Simulation summary

| Crystal | Space group | Case | Method | Remark | Result | experiment |
|---|---|---|---|---|---|---|
| monoclinic RuCo₁₄Sr₈LiO₃₂ | Pm | - | HSEsol | - | V/N 10.8 Å^3/atom | - |
| tetragonal Al₂RuSc₃ | P4/mmm | - | DFT-r2SCAN | - | average Bader volume of Sc 11.5 Å^3; average Bader volume of Ru 25.2 Å^3; average Bader volume of Al 25.0 Å^3 | - |
| monoclinic Bi₂Te₃ | C2/m | point defect F(Te), Wyck. 4i, x/a = 0.43, y/b = 0, z/c = 0.14 | DD-RSH-CAM | - | (+1/0) thermodynamic transition level above the valence band edge 0.41 eV; (+1/0) thermodynamic transition level below the conduction band edge 0.00 eV | - |
| orthorhombic PdLa | Cmcm | - | DFT-r2SCAN | - | V/N 25.6 Å^3/atom | - |
| monoclinic C₁₈H₁₄N₂O₂S₂ | P2₁/c | - | DFT-HSE06 | - | theoretical minimum direct band gap 2.67 eV; theoretical Eg (with SOC) 2.67 eV | optical gap = 2.46 eV (diffuse reflectance) |
| hexagonal Cu₃Pt₂Ba | P6/mmm | - | DFT-r2SCAN | - | L* (CIELAB colour) 78; redness (a*) -1; CIELAB b* 5; chroma C* 5 | - |
| Li4Cr3Ti3V2O16 | Cm | - | DFT-r2SCAN | - | magnetization M 0.21 μB per atom | - |
| KNaLaNbO5 | P4/nmm | - | DFT-r2SCAN | - | conduction-band Fröhlich electron–phonon coupling constant 3.75; electron-polaron binding energy Eb 201 meV; polaronic electron mass 2.2 mₑ; αh 7.13; average energy of the polar longitudinal-optic modes 51 meV | - |
| rhombohedral Al₃MoY₂ | R-3m | - | DFT-r2SCAN | metallic, and in good metals electrons carry most of the heat | carrier thermal conductivity at 300 K according to the Wiedemann–Franz law 12 W/m-K; B/G 1.52; longitudinal speed of sound 6.08 km s⁻¹; transverse elastic wave velocity vt 3.60 km s⁻¹; average elastic wave velocity vm 3.99 km s⁻¹; ΘD 437 K; glass limit of κ_lat 1.0 W/m-K | - |
| marcasite-type OsTe₂ | - | point defect V(Te) | r2SCAN with HSE06 band edges | further charges may be stable | (0/-1) thermodynamic transition level above the valence band edge 0.03 eV; (0/-1) thermodynamic transition level below the conduction band edge 1.10 eV; (-1/-2) thermodynamic transition level above the valence band edge 0.96 eV; (-1/-2) thermodynamic transition level below the conduction band edge 0.17 eV | - |
| Ag7FeF12 | R-3 | - | r2SCAN+U | - | Js 0.12 T; spin polarisation at the Fermi level 99 % | - |
| monoclinic PaTbSe₄ | C2/m | - | DFT-HSE06 | 4f levels left out | theoretical minimum direct band gap 1.96 eV; theoretical Eg (with SOC) 1.64 eV; theoretical direct gap Eg,dir with spin-orbit coupling included 1.78 eV | - |
| PrPtGa | Pnma | - | DFT-r2SCAN | - | second-order elastic constant C11 132 GPa; second-order elastic constant C12 76.3 GPa; second-order elastic constant C13 82.4 GPa; second-order elastic constant C22 166 GPa; second-order elastic constant C23 107 GPa; second-order elastic constant C33 144 GPa | - |
| triclinic C₁₅H₁₅NO₄S | P-1 | - | r2SCAN+rVV10 | - | ⟨q_Bader⟩(C) 0.14 e; ⟨q_Bader⟩(H) 0.10 e; ⟨q_Bader⟩(O) -1.29 e; ⟨q_Bader⟩(N) -1.47 e; ⟨q_Bader⟩(S) 3.14 e | - |
| trigonal LaNa₂Cs₃F₉ | P-3m1 | - | DFT-r2SCAN | - | DOS at EF 0.47 per eV per atom | - |
| AgGa2S3Br | Cm | - | DFT-HSE06 | - | theoretical Eg (direct) 2.535 eV | - |
| Ca3LaIn4 | R-3m | - | DFT-r2SCAN | - | ⟨q_Bader⟩(Ca) 1.31 e; ⟨q_Bader⟩(La) 1.21 e; ⟨q_Bader⟩(In) -1.29 e | - |
| hexagonal Al₂CaO₄ | - | - | DFT-r2SCAN | - | root-mean-square displacement of Ca along one axis at 0 K 0.051 Å; root-mean-square displacement of Al along one axis at 0 K 0.044 Å; root-mean-square displacement of O along one axis at 0 K 0.059 Å | - |
| orthorhombic PtRh₆Fe₅ | Cmmm | - | DFT-r2SCAN | - | Drude plasma frequency 4.44 eV; Fermi-surface rms average of vF 4.45 ×10⁵ m/s; bulk resistivity × electron mean free path 15.1 ×10⁻¹⁶ Ω m²; lowest free-carrier plasma energy 4.40 eV; largest intraband plasma frequency 4.50 eV; ρ × λ (best axis) 14.1 ×10⁻¹⁶ Ω m² | - |
| triclinic HgHI | P1 | 2D slab, 2-layer | PET-OMat-S+D3(BJ) (machine-learned potential) | - | cleaving energy 0.14 J/m2 | - |
| NaCuZrTe3 | Cmcm | - | DFT-r2SCAN | - | enthalpy of formation -0.88 eV per atom | - |
| LuPt2B | P6222 | - | DFT-r2SCAN | - | real part of the dielectric function at 633 nm 5.7; imaginary part of the relative permittivity at 633 nm 17 | - |
| In4P2NSb | P3m1 | - | DFT-PBEsol | - | V/N 24.7 Å^3/atom | - |
| MgTiRhIn | F-43m | - | r2SCAN with spin–orbit coupling | - | Eg (r2SCAN+SOC) 0.61 eV | - |